Benchmark for LiYF4 (I41/a)

Bulk modulus
- measured: 81 GPa (Voigt average of ultrasonic elastic constants)
- calculated, PBE+D3: 82.7 GPa
- calculated, revPBE: 69.9 GPa
- calculated, r²SCAN+D4: 88.9 GPa
- calculated, SCAN: 88.2 GPa
- calculated, r²SCAN0: 90.5 GPa
- calculated, PBE0: 84.7 GPa
- calculated, HSE06: 84.5 GPa
- calculated, r2SCAN: 87 GPa
- calculated, RPBE: 69 GPa
- calculated, PBE: 77.9 GPa
- calculated, PBEsol: 84.3 GPa
- calculated, LDA: 96.7 GPa
- calculated, B3LYP: 82.8 GPa
- calculated, vdW-DF-cx: 81.9 GPa

Density
- measured: 3.99 g/cm³ (scheelite, 300 K)
- measured: 3.98 g/cm³ (single crystal, 300 K)
- measured: 3.995 g/cm³ (single crystal)
- calculated, rVV10: 3.91 g/cm³
- calculated, r2SCAN: 4 g/cm³
- calculated, PBEsol: 4.025 g/cm³
- calculated, HSE06: 3.97 g/cm³
- calculated, r²SCAN+rVV10: 4.05 g/cm³
- calculated, PBE: 3.86 g/cm³
- calculated, PBE0: 3.97 g/cm³
- calculated, r²SCAN0: 4.05 g/cm³

C33
- measured: 156 GPa (single crystal)
- calculated, RPBE: 130 GPa
- calculated, r²SCANh: 174 GPa
- calculated, SCAN: 176 GPa
- calculated, LDA: 184 GPa
- calculated, HSE06: 165 GPa
- calculated, r²SCAN0: 179 GPa
- calculated, PBE: 150 GPa
- calculated, r2SCAN: 171 GPa
- calculated, r²SCAN+D4: 174 GPa
- calculated, rVV10: 161 GPa
- calculated, rev-vdW-DF2: 161 GPa
- calculated, PBE0: 166 GPa
- calculated, B3LYP: 161 GPa
- calculated, PBEsol: 164 GPa